Formula & Symmetry & System & Method & Remark & Result & experimental value \\
\hline
Au2InSn2 & P63/mmc & - & r2SCAN & doubtful & D(E) averaged from about 0.2 eV below to about 0.2 eV above E$_{F}$ 0.342 states/eV per atom & - \\
a-Al$_{40}$O$_{60}$ (at.%) & - & Ge substitutional on Al (Ge$_{Al}$), average over sites, Fermi level at the valence band maximum, relative to elemental Ge and face-centred cubic Al & r2SCAN & the same calculation in HSE06 failed its lab check; a learned potential made the glass & E$_{f}$ (q = +1) 2.72 eV; E$_{f}$ (q = 0) 5.63 eV; E$_{f}$ (q = -1) 7.83 eV & - \\
La$_{4}$Rh$_{12}$B$_{3}$As & Im$\bar{3}$m, No. 229 & - & r2SCAN & - & free-carrier plasma frequency 3.00 eV; square root of the mean-square Fermi velocity 2.85 ×10⁵ m/s; figure of merit ρ$_{0λ}$ 20.7 ×10⁻¹⁶ Ω m² & - \\
CaMgSi$_{2}$P$_{4}$ & I$\bar{4}$, No. 82 & - & r2SCAN & - & α$_{e}$ 0.675; polaron binding energy for electrons 24 meV; polaron mass for electrons 0.57 m_0; Frohlich coupling strength for holes 0.698; hole polaron binding energy 26 meV; hole polaron effective mass 0.63 m_0 & - \\
tetragonal LiInO$_{2}$ & - & - & G0W0 with spin-orbit coupling & - & computed energy gap 3.92 eV & band gap 4.0 eV (tetragonal, powder, UV-vis diffuse reflectance) \\
TiVWMn & F$\bar{4}$3m, No. 216 & - & r2SCAN + spin-orbit coupling & - & Ti orbital moment for magnetization along the a axis -0.007 μB; V orbital moment for magnetization along the a axis -0.043 μB; W orbital moment for magnetization along the a axis -0.028 μB; Mn orbital moment for magnetization along the a axis 0.007 μB & - \\
Cu$_{3}$Ge & P6$_{3}$/mmc, No. 194 & (0001) slab, 12.5 Å thin film & r2SCAN & - & electron work function 4.73 eV & Cu3Ge (ε1 (orthorhombic), Pmmn): work function 4.47 eV (film, epitaxial on c-plane sapphire, twinned, average over surface, KPFM) \\
YHf$_{2}$Co$_{3}$ & P4/mmm, No. 123 & - & r2SCAN & - & magnetic moment at the Y site -0.17 μB; magnetic moment at the Hf site -0.23 μB & - \\